Calculated properties

Compound	Space group	System	observed	Method	Remark	Result
Fe4MgNiO8	R3m, No. 160	-	Fe4MgNiO8 (alloy, Fd-3m): saturation moment per atom 0.2132 μB (nanostructure, 5 K, SQUID saturation magnetization)	r2SCAN+U	-	saturation magnetic polarisation Js 0.94 T
junction between CaSn0.25Ti0.75O3 and AgTa0.25Nb0.75O3, pseudomorphic on SrTiO3(001)	-	-	-	a dielectric-dependent hybrid+SOC	this method failed a lab check: barrier for electrons	ΔEc (AgTa0.25Nb0.75O3 relative to CaSn0.25Ti0.75O3) -0.729 eV
Cs2Pb2O3	I213	-	-	r2SCAN+rVV10	-	phonon free energy Fph(50 K) 31 meV per atom; phonon free energy Fph(100 K) 25 meV per atom; phonon free energy Fph(200 K) 0.0 meV per atom; phonon free energy Fph(298 K) -36 meV per atom; phonon free energy Fph(600 K) -186 meV per atom; phonon free energy Fph(1000 K) -445 meV per atom
C8H6Cl2Cu2N4	P21/c, No. 14	-	-	r2SCAN+rVV10	-	ratio of bulk modulus to shear modulus 2.64; longitudinal wave velocity 3.68 km s⁻¹; S-wave velocity VS 1.85 km s⁻¹; average sound velocity 2.07 km s⁻¹; characteristic Debye temperature Θ 275 K; minimal lattice thermal conductivity (k_min) 0.81 W m-1 K-1
Ce3S8Tl3U	R-3m, No. 166	-	-	r2SCAN+rVV10	-	density-of-states mass of conduction electrons 6.5 m0; CB effective density of states at 300 K 4.2e+20 cm⁻³; energy offset of the next same-spin conduction band 0.19 eV; spin splitting between the conduction band edges 0.76 eV; hole density-of-states effective mass 15 m0; effective DOS Nv (T = 300 K) 1.5e+21 cm⁻³
NiCu4Zn4	I4/mmm	-	-	DFT (r2SCAN)	-	real part of the dielectric function at 633 nm -15; Im(ε) at 633 nm 15
Cu2O7Sr4	P21/c, No. 14	interstitial hydrogen	-	r2SCAN with HSE06 band edges	-	E_ZPL (hole capture, initial charge 0) 1.51 eV; Franck–Condon relaxation energy on hole trapping by the 0 charge state 0.33 eV; average phonon energy for hole capture in charge state 0 54 meV; Huang–Rhys factor (lower bound) for hole capture in the 0 charge state 6.2; classical nonradiative hole-trapping barrier (defect charge 0 before capture) 1.04 eV; peak emission energy Eem for hole capture at charge 0 (if radiative) 1.18 eV
Y6Rh5Pd	Cmmm	-	-	DFT (r2SCAN)	-	ωp 3.99 eV; r.m.s. Fermi speed 5.05 ×10⁵ m/s; λ × ρ0 18.1 ×10⁻¹⁶ Ω m²; minimum plasma frequency 3.60 eV; ωp,max 4.23 eV; ρ × λ (best axis) 17.1 ×10⁻¹⁶ Ω m²
SrMnGe	P4/nmm	-	-	r2SCAN+rVV10	without LO-TO splitting	highest-frequency Γ mode without LO–TO splitting 217 1/cm
RbS2Sb	P-1, No. 2	sulfur-on-antimony antisite, site 2i at 0.31 0.42 0.85, in the growth that favours it most	-	r2SCAN+rVV10 with HSE06 band edges	-	defect formation energy E^f for a mid-gap Fermi level 0.48 eV
AsSb2Zr6	Amm2, No. 38	-	-	DFT (r2SCAN)	-	imaginary dielectric function ε2 (interband only) at 0.5 eV 39; imaginary dielectric function ε2 (interband only) at 0.75 eV 37; imaginary dielectric function ε2 (interband only) at 1 eV 31; imaginary dielectric function ε2 (interband only) at 1.25 eV 36; imaginary dielectric function ε2 (interband only) at 1.5 eV 36; imaginary dielectric function ε2 (interband only) at 2 eV 24
C2H10N2Nd2O16S4	P-1	-	-	r2SCAN+rVV10	-	electric field gradient Vzz at N 2.23 ×10²¹ V/m²; asymmetry parameter of the electric field gradient at N 0.27; magnitude of e²qQ/h at the N site 1.10 MHz; N NQR frequency ν_NQR (highest line) 0.901 MHz; electric field gradient Vzz at C 3.79 ×10²¹ V/m²; asymmetry parameter of the electric field gradient at C 0.34
Li2Co3MnO8	C2/m	-	-	hybrid DFT (HSE06)	-	computed band gap 2.4 eV
AlBa2Se5Y	P-1, No. 2	yttrium vacancy	-	r2SCAN+rVV10 with HSE06 band edges	-	ε(-/+) − Ev 0.95 eV; Ec − ε(-/+) 1.59 eV; ε(3-/2-) − Ev 1.58 eV; Ec − ε(3-/2-) 0.95 eV
PbHg2MgTe3S	P1	-	-	DFT (r2SCAN)	-	average volume per atom 34 Å3/atom
Ag2SnTe3	Imm2	-	-	r2SCAN+rVV10	-	Te 5s-band center vs. EF (occupied states) -11.58 eV; 5p-projected electron count per Te site in the occupied bands 4.5; Te 5p-band center vs. EF (occupied states) -2.95 eV
In3S6Sc	R3, No. 146	-	-	HSE06, with r2SCAN's spin-orbit correction	-	computed photodiode Eg 2.30 eV
RbPaN2	R-3m	-	-	DFT (r2SCAN)	-	electric field gradient Vzz at N 2.01 ×10²¹ V/m²; asymmetry parameter of the electric field gradient at N 0.00; magnitude of e²qQ/h at the N site 0.995 MHz; N NQR frequency ν_NQR (highest line) 0.746 MHz
GdInZn	P63/mmc, No. 194	-	-	DFT (r2SCAN)	-	average interband ε₂ between 800 and 2500 nm 20
Cs2HgSe2	Pbam, No. 55	-	volume 39.83 Å³/atom (100 K, diffraction)	LAK	-	average volume per atom 42 Å3/atom
F5Nb	Pnma, No. 62	-	-	r2SCAN+rVV10	-	conduction-band effective mass along b 1.6 m0
Ba2O6RhTi	Fm-3m, No. 225	-	-	DFT (r2SCAN)	-	incompressibility 178 GPa
TaO2	I41/amd	-	-	DFT (r2SCAN)	-	CIE 1976 lightness 86; a* coordinate in CIELAB color space -10; CIELAB b* 27; chroma in the CIE L*a*b* colour space 29
tetragonal BaO4W	-	niobium at the tungsten position	-	hybrid DFT (HSE06)	further charges may be stable	ε(-/+) − Ev 1.73 eV; Ec − ε(-/+) 4.59 eV
tetradymite (Bi2STe2)	-	-	-	the study of doping limits (r2SCAN+rVV10, against HSE06's band edges)	-	p-type doping limit above the VBM -0.10 eV; upper limit of the Fermi level under n-type doping, measured down from the CBM -0.28 eV
Cl8Cu2TlZr	P-1, No. 2	-	-	r2SCAN+rVV10	-	energy above the convex hull 37 meV per atom; cohesive energy per atom 3.67 eV atom⁻¹; mass density 3.81 g/cc; heat of formation with spin-orbit effects included -1.393 eV atom⁻¹
S3Si2	P-31m, No. 162	-	-	r2SCAN+rVV10	-	E_f -0.4 eV atom⁻¹
AgCuGaSc	F-43m, No. 216	-	-	DFT (r2SCAN)	-	ratio of absorption cross-section to particle volume for a small sphere suspended in water at wavelengths of 400 to 700 nm 17 μm²/μm³; ratio of absorption cross-section to particle volume for a small sphere suspended in water at wavelengths of 700 to 1350 nm 5.9 μm²/μm³
Cu2NiZn3	P-3m1, No. 164	platinum at the copper position (site 3 of 3), 1 in 12	-	DFT (r2SCAN)	doubtful	substitution energy -0.9 eV
CsI6Rb2Y	R3, No. 146	-	-	hybrid DFT (HSE06)	-	computed largest energy gap near the Fermi level 4.708 eV; computed E_LUMO − E_HOMO 4.708 eV
FeO6RuSr2	Fm-3m, No. 225	-	-	r2SCAN+U	-	electron effective mass 2.20 m0
GeRhSc	P-62m, No. 189	-	-	DFT (r2SCAN)	-	mean net atomic charge of Sc from Bader analysis 1.60 e; mean net atomic charge of Rh from Bader analysis -0.88 e; mean net atomic charge of Ge from Bader analysis -0.73 e